{"compound": "La1 Nb2 O8 Y1", "space_group": "I-4", "method": "SevenNet-0 (machine-learned potential)", "volume [Å³ per atom]": 13.7}
{"compound": "O4 Si1 Zr1", "space_group": "Cmmm", "expt.": "O4 Si1 Zr1 (zircon, tetragonal, I41/amd): highest zone-centre phonon = 1008 cm⁻¹ (Raman spectroscopy)", "method": "PBEsol", "remark": "without LO-TO splitting", "highest zone-center phonon [cm⁻¹]": 834}
{"compound": "In1 Sn1 Zr6", "space_group": "P-6m2", "method": "r2SCAN", "shear modulus [GPa]": 34.0, "Young's modulus [GPa]": 92.0, "Poisson ratio": 0.35, "density [g/cm³]": 7.24, "hydrostatic bulk modulus [GPa]": 103, "universal anisotropy index": 1.2}
{"compound": "Ir2 S1 Te3", "space_group": "P6_3mc", "method": "r2SCAN+rVV10", "density [g/cm³]": 9.68, "energy above competing phases [meV/atom]": 155, "cohesive energy [eV/atom]": 4.53, "states at Fermi level [per eV per atom]": 0.69}
{"compound": "La2 Mg1 O6 Ti1", "space_group": "P2_1/c", "system": "O vacancy (VO), 4e (0.33, 0.22, 0.04)", "method": "r2SCAN with HSE06 band edges", "remark": "further charges may be stable", "emission width at 300 K (hole capture at charge +1) [eV]": 0.60}
{"compound": "Cs6 H5 I1", "space_group": "C2/m", "method": "r2SCAN+rVV10", "field gradient Vzz (I) [×10²¹ V/m²]": 0.76, "field gradient's asymmetry (I)": 0.99, "quadrupole coupling size (I) [MHz]": 12.7, "highest NQR line (I) [MHz]": 3.35}
{"compound": "amorphous Si51H49 at 1.983 g/cm³", "method": "r2SCAN+rVV10", "remark": "a learned potential made the glass", "mean Born charge (H) [e]": -0.56, "mean Born charge (Si) [e]": 0.54}
{"compound": "tetragonal SrC2", "space_group": "I4/mmm", "system": "-2.4% biaxial strain in the (110) plane", "method": "HSE06", "strain normal to the (110) plane [%]": 0.945}
{"compound": "Ga2 La1", "space_group": "I4_1/amd", "method": "r2SCAN", "remark": "metallic, and in good metals electrons carry most of the heat", "electronic thermal conductivity by Wiedemann Franz at 300 K [W/(m K)]": 11, "bulk over shear modulus": 1.40, "longitudinal sound speed [km/s]": 4.71, "transverse sound speed [km/s]": 2.85, "mean sound speed [km/s]": 3.15, "Debye temperature [K]": 326, "minimum lattice thermal conductivity [W/(m K)]": 0.70}
{"compound": "Al1 B2 Ir5 Mg2", "space_group": "P4/mbm", "method": "r2SCAN", "formation energy [eV per atom]": -0.67}
{"compound": "Cr1 F3 H6 N2", "space_group": "C2/m", "method": "r2SCAN+U+rVV10 shifted to the HSE06 gap", "onset of direct absorption at 1 per μm [eV]": 6.47, "calculated onset above band gap [eV]": 1.15, "onset of direct absorption at 10 per μm [eV]": 6.92, "direct absorption at 589 nm [per μm]": 0.00, "efficiency of an ideal solar cell 0.5 μm thick by direct absorption [%]": 0.0}
{"compound": "Ni2 O6 Sr1 Te1", "space_group": "R3", "method": "r2SCAN+U", "electron density of states mass [m_e]": 0.38, "effective density of conduction states at 300 K [per cm³]": 6e+18, "distance to the next conduction band of its spin [eV]": 1.04, "distance to the conduction bottom of the other spin [eV]": 0.01, "hole mass [m_e]": 11, "hole density of states mass [m_e]": 12}
{"compound": "CuReF6", "space_group": "Cc", "method": "r2SCAN", "energy above hull [meV/atom]": 0.0, "cohesive energy [eV/atom]": 4.23, "density [g/cm³]": 6.02, "formation energy with spin-orbit coupling [eV/atom]": -2.130}
{"compound": "Cu8Ga2Si", "space_group": "C2/m", "method": "r2SCAN", "formation energy [eV per atom]": -0.07}
{"compound": "film of In4Sn3O12(001) (P-1) on InSe(0001) (P6_3/mmc)", "method": "r2SCAN+rVV10 with HSE06 band edges", "valence offset (film less substrate) [eV]": -2.09, "conduction offset (film less substrate) [eV]": -0.44}
{"compound": "C1 Lu2 N2 O2", "space_group": "P6_3/mmc", "method": "mBEEF", "electron effective mass [electron masses]": 0.65}
{"compound": "Cu1 Mg4 Pd1", "space_group": "I422", "method": "r2SCAN, from the Fermi surface", "mean plasma frequency [eV]": 6.71}
{"compound": "Sr3W2O9", "space_group": "C2/c", "system": "O vacancy, site 8f at 0.16 0.01 0.41", "method": "r2SCAN with HSE06 band edges", "remark": "further charges may be stable", "zero phonon line (hole capture at charge +1) [eV]": 3.42, "relaxation energy (hole capture at charge +1) [eV]": 1.14, "mean phonon energy (hole capture at charge +1) [meV]": 71, "lower bound on the Huang Rhys factor (hole capture at charge +1)": 16.1, "classical barrier to nonradiative capture (hole capture at charge +1) [eV]": 1.13, "emission peak if radiative (hole capture at charge +1) [eV]": 2.28}
{"compound": "Cd1 Fe2 P1 Si1", "space_group": "I4mm", "method": "r2SCAN", "remark": "without LO-TO splitting", "highest zone-center phonon [cm⁻¹]": 470}
{"compound": "Ge1 O1", "space_group": "Pca2_1", "system": "substitutional N on the O site (NO)", "method": "HSE06", "remark": "further charges may be stable", "transition level above valence band (0/-1) [eV]": 0.38, "transition level below conduction band (0/-1) [eV]": 2.34}
{"compound": "As4 Sc3 Zr1", "space_group": "Cmmm", "method": "r2SCAN", "bulk modulus [GPa]": 100}
{"compound": "N8 Si5 Sr2", "space_group": "Pmn2_1", "expt.": "optical gap = 4.4 eV (approximate, reflection spectrum)", "method": "PBE+D3", "calculated band gap [eV]": 3.30}
{"compound": "Cr1 Ir4 V3", "space_group": "Cmmm", "method": "r2SCAN", "plasma frequency [eV]": 4.11, "rms Fermi velocity [×10⁵ m/s]": 3.54, "resistivity times mean free path [×10⁻¹⁶ Ω m²]": 11.6, "lowest plasma frequency [eV]": 3.77, "highest plasma frequency [eV]": 4.61, "resistivity times mean free path along best axis [×10⁻¹⁶ Ω m²]": 9.33}
{"compound": "Ge1 K1 S4 Tb1", "space_group": "P2_1", "method": "r2SCAN and r2SCAN+rVV10", "largest Pockels coefficient [pm/V]": 3.81, "largest n3r [pm/V]": 40.3, "largest n3r over the permittivity along the field [pm/V]": 3.78}
{"compound": "Br2 Cu2 O5 Te2", "space_group": "P-4", "method": "r2SCAN+U", "field gradient Vzz (Br) [×10²¹ V/m²]": 24.6, "field gradient's asymmetry (Br)": 0.42, "quadrupole coupling size (Br) [MHz]": 184, "highest NQR line (Br) [MHz]": 94.6}
{"compound": "Ni4RhPd4", "space_group": "I4/mmm", "method": "r2SCAN", "magnetic moment [μB per atom]": 0.66}
{"compound": "Ti1 W7", "space_group": "Im-3m", "method": "r2SCAN", "magnetic moment [μB per atom]": 0.00}
{"compound": "film of BaPbO3(001) (Imma) on InP(110) (F-43m)", "method": "r2SCAN+rVV10 with HSE06 band edges", "valence offset (film less substrate) [eV]": -0.676, "conduction offset (film less substrate) [eV]": -1.54}
{"compound": "LaMg2Ni2", "space_group": "C2/m", "system": "(001) surface, ending in Mg over Ni", "method": "r2SCAN", "surface energy [J/m²]": 0.98}
{"compound": "F2 In1 Mo1 O1", "space_group": "P4/mmm", "method": "r2SCAN+U and HSE06", "remark": "has imaginary modes", "electronic permittivity": 5.48, "refractive index": 2.34, "birefringence": 0.491, "reflectance below the gap": 0.161, "electronic polarisability [Å³ per formula unit]": 10.7, "highest polar longitudinal frequency [cm-1]": 651}
{"compound": "Ge1 Mg1 O3", "space_group": "P2_1/m", "expt.": "Ge1 Mg1 O3 (phase not stated): formation enthalpy = -1208.3 kJ/mol (298 K)", "method": "r2SCAN", "formation energy [eV per atom]": -2.13}
{"compound": "C10H12MnN6O2Se2", "space_group": "P2_1/c", "method": "r2SCAN+rVV10", "electron mass (along a) [m_e]": 4.5, "electron mass (along b) [m_e]": 9.2}